Compound; Symmetry; System; Theory; Result; experiment
Cd2LiP2; No. 139; -; PBEsol; resistivity times mean free path, ρλ (along c) 6.865 10⁻¹⁶ Ω m²; -
BaBOF3; No. 9; -; r2SCAN; energy above competing phases 7 meV/atom; -
Ta2ZrC3; No. 139; -; RPBE; formation energy -0.76 eV per atom; -
Janus PtSSe; P3m1; sheet, 1 layer; PBE+D3(BJ); cleavage energy 0.64 J/m²; -
WS2 containing 10^17 Nb atoms/cm³, grown at 900 °C and anion richness 0 (0 = anion-poor, 1 = anion-rich); -; -; our DFT code (r2SCAN); "log10 of the holes per cm³ 16.80; acceptor level 0.110 eV; supersaturation -1.17 eV"; -
sodium hydride (NaH); No. 225; (0 0 1) facet, d_slab = 21.5 Å; WC; surface ionization energy 4.14 eV; -
CuIrWTi; No. 99; -; r2SCAN; formation energy -0.17 eV per atom; -
cubic boron arsenide; No. 216; -; WC; volume 13.9 Å³ per atom; volume = 13.63 Å³/atom (diffraction)
Rb4Au2O; I4/mmm; -; r2SCAN; "density 4.82 g/cm³; cohesive energy 2.43 eV/atom"; -
ThNi; Pnma; -; r2SCAN+rVV10; "largest atomic moment 0.05 μB; magnetisation 0.04 T; size of the spin polarisation at Fermi level 14 %"; -
Ti2O3(OH)2·2H2O; Fmm2; -; HSE06; calculated band gap 4.58 eV; -
aluminium arsenate (AlAsO4); No. 82; -; HSE06; "calculated least direct gap 6.59 eV; density 2.73 g/cm³; energy above competing phases -123 meV/atom"; AlAsO4 (trigonal, P3121): density = 3.25 g/cm³ (298 K)
V2O4·H2O; No. 42; -; r2SCAN; "density 2.85 g/cm³; energy above competing phases 146 meV/atom; cohesive energy 5.10 eV/atom"; -
Pt3TiSi4; No. 6; -; r2SCAN; volume 15.3 Å³ per atom; -
CsSr2Br5; I4/mcm; -; HSEsol; "calculated least direct gap 5.68 eV; density 4.31 g/cm³; energy above competing phases 14 meV/atom"; -
Tl-doped Ge with a doping level of 10^17.7 cm⁻³ and a growth temperature of 400 °C; -; -; VASP (PBEsol with hybrid band edges); supersaturation 0.635 eV; -